{"compound": "C12H11N5O2S", "space_group": "Pc", "method": "r2SCAN+rVV10", "principal component of the electric field gradient at the sulfur site [×10²¹ V/m²]": 21.3, "EFG asymmetry parameter η at the S site": 0.61, "abs(C_Q) for S [MHz]": 35.7, "highest pure quadrupole resonance frequency of sulfur [MHz]": 18.9}
{"compound": "SrZrO3", "space_group": "Pnma, orthorhombic", "experiment": "field gradient asymmetry 0.62 (for Sr, by nuclear magnetic resonance), quadrupole coupling 31.2 MHz (for Sr, for ⁸⁷Sr, by nuclear magnetic resonance)", "method": "r2SCAN", "principal component of the electric field gradient at the strontium site [×10²¹ V/m²]": -4.57, "EFG asymmetry parameter η at the Sr site": 0.44, "abs(C_Q) for Sr [MHz]": 33.7, "highest pure quadrupole resonance frequency of strontium [MHz]": 5.53, "principal component of the electric field gradient at the zirconium site [×10²¹ V/m²]": 1.22, "EFG asymmetry parameter η at the Zr site": 0.41}
{"compound": "TaMo2Te6", "space_group": "C2/m, monoclinic", "method": "r2SCAN+rVV10", "principal component of the electric field gradient at the tantalum site [×10²¹ V/m²]": -9.40, "EFG asymmetry parameter η at the Ta site": 0.68, "abs(C_Q) for Ta [MHz]": 720, "highest pure quadrupole resonance frequency of tantalum [MHz]": 147, "principal component of the electric field gradient at the molybdenum site [×10²¹ V/m²]": -8.98, "EFG asymmetry parameter η at the Mo site": 0.84}
{"compound": "Na2MgScF7", "space_group": "Imma", "method": "r2SCAN", "principal component of the electric field gradient at the magnesium site [×10²¹ V/m²]": -1.54, "EFG asymmetry parameter η at the Mg site": 0.18, "abs(C_Q) for Mg [MHz]": 7.42, "highest pure quadrupole resonance frequency of magnesium [MHz]": 2.21, "principal component of the electric field gradient at the scandium site [×10²¹ V/m²]": 3.44, "EFG asymmetry parameter η at the Sc site": 0.41}
{"compound": "Y2MgHfO6", "space_group": "P21/c, monoclinic", "method": "r2SCAN", "principal component of the electric field gradient at the hafnium site [×10²¹ V/m²]": -7.66, "EFG asymmetry parameter η at the Hf site": 0.92, "abs(C_Q) for Hf [MHz]": 624, "highest pure quadrupole resonance frequency of hafnium [MHz]": 122}
{"compound": "Hf5Ti", "space_group": "P-62m, hexagonal", "method": "r2SCAN", "principal component of the electric field gradient at the titanium site [×10²¹ V/m²]": 0.90, "EFG asymmetry parameter η at the Ti site": 0.00, "abs(C_Q) for Ti [MHz]": 5.38, "highest pure quadrupole resonance frequency of titanium [MHz]": 1.15}
{"compound": "CaRhZnGa2", "space_group": "I-4m2, tetragonal", "method": "r2SCAN", "principal component of the electric field gradient at the zinc site [×10²¹ V/m²]": 1.65, "EFG asymmetry parameter η at the Zn site": 0.00, "abs(C_Q) for Zn [MHz]": 4.88, "highest pure quadrupole resonance frequency of zinc [MHz]": 1.46, "principal component of the electric field gradient at the gallium site [×10²¹ V/m²]": -4.07, "EFG asymmetry parameter η at the Ga site": 0.64}
{"compound": "CaGa5", "space_group": "I4/mmm", "method": "r2SCAN", "principal component of the electric field gradient at the calcium site [×10²¹ V/m²]": 0.15, "EFG asymmetry parameter η at the Ca site": 0.00, "abs(C_Q) for Ca [MHz]": 0.149, "highest pure quadrupole resonance frequency of calcium [MHz]": 0.032}
{"compound": "In2SnO5", "space_group": "Cmcm", "method": "r2SCAN", "principal component of the electric field gradient at the tin site [×10²¹ V/m²]": 10.1, "EFG asymmetry parameter η at the Sn site": 0.44, "principal component of the electric field gradient at the indium site [×10²¹ V/m²]": 4.76, "EFG asymmetry parameter η at the In site": 0.03, "abs(C_Q) for In [MHz]": 88.9, "highest pure quadrupole resonance frequency of indium [MHz]": 14.8}
{"compound": "V2WCr2", "space_group": "Cmcm", "method": "r2SCAN", "principal component of the electric field gradient at the tungsten site [×10²¹ V/m²]": 2.29, "EFG asymmetry parameter η at the W site": 0.68}
{"compound": "Y2Ti2Si2C", "space_group": "I4/mmm, tetragonal", "method": "r2SCAN", "principal component of the electric field gradient at the silicon site [×10²¹ V/m²]": -0.26, "EFG asymmetry parameter η at the Si site": 0.00, "principal component of the electric field gradient at the carbon site [×10²¹ V/m²]": 1.41, "EFG asymmetry parameter η at the C site": 0.00}
{"compound": "TlAgCo2Cl6", "space_group": "C2/c, monoclinic", "method": "r2SCAN+U+rVV10", "principal component of the electric field gradient at the thallium site [×10²¹ V/m²]": 5.70, "EFG asymmetry parameter η at the Tl site": 0.30, "principal component of the electric field gradient at the silver site [×10²¹ V/m²]": 2.74, "EFG asymmetry parameter η at the Ag site": 0.47, "principal component of the electric field gradient at the cobalt site [×10²¹ V/m²]": -0.57, "EFG asymmetry parameter η at the Co site": 0.56}
{"compound": "Sr3RhAmO6", "space_group": "R-3c, rhombohedral", "method": "r2SCAN", "principal component of the electric field gradient at the oxygen site [×10²¹ V/m²]": 8.69, "EFG asymmetry parameter η at the O site": 0.17, "abs(C_Q) for O [MHz]": 5.38, "highest pure quadrupole resonance frequency of oxygen [MHz]": 1.60}
{"compound": "Sc3PtAuIn3", "space_group": "P-6, hexagonal", "method": "r2SCAN", "principal component of the electric field gradient at the scandium site [×10²¹ V/m²]": 3.16, "EFG asymmetry parameter η at the Sc site": 0.46, "abs(C_Q) for Sc [MHz]": 16.8, "highest pure quadrupole resonance frequency of scandium [MHz]": 3.52, "principal component of the electric field gradient at the indium site [×10²¹ V/m²]": -9.13, "EFG asymmetry parameter η at the In site": 0.32}
{"compound": "Th2RuPt3Si4", "space_group": "P-4m2, tetragonal", "method": "r2SCAN", "principal component of the electric field gradient at the thorium site [×10²¹ V/m²]": 11.9, "abs(C_Q) for Th [MHz]": 895, "highest pure quadrupole resonance frequency of thorium [MHz]": 267, "principal component of the electric field gradient at the ruthenium site [×10²¹ V/m²]": -13.0, "EFG asymmetry parameter η at the Ru site": 0.00}
{"compound": "SrLa2Ag2", "space_group": "Cmcm, orthorhombic", "method": "r2SCAN", "principal component of the electric field gradient at the strontium site [×10²¹ V/m²]": -1.85, "EFG asymmetry parameter η at the Sr site": 0.88, "abs(C_Q) for Sr [MHz]": 13.6, "highest pure quadrupole resonance frequency of strontium [MHz]": 2.12}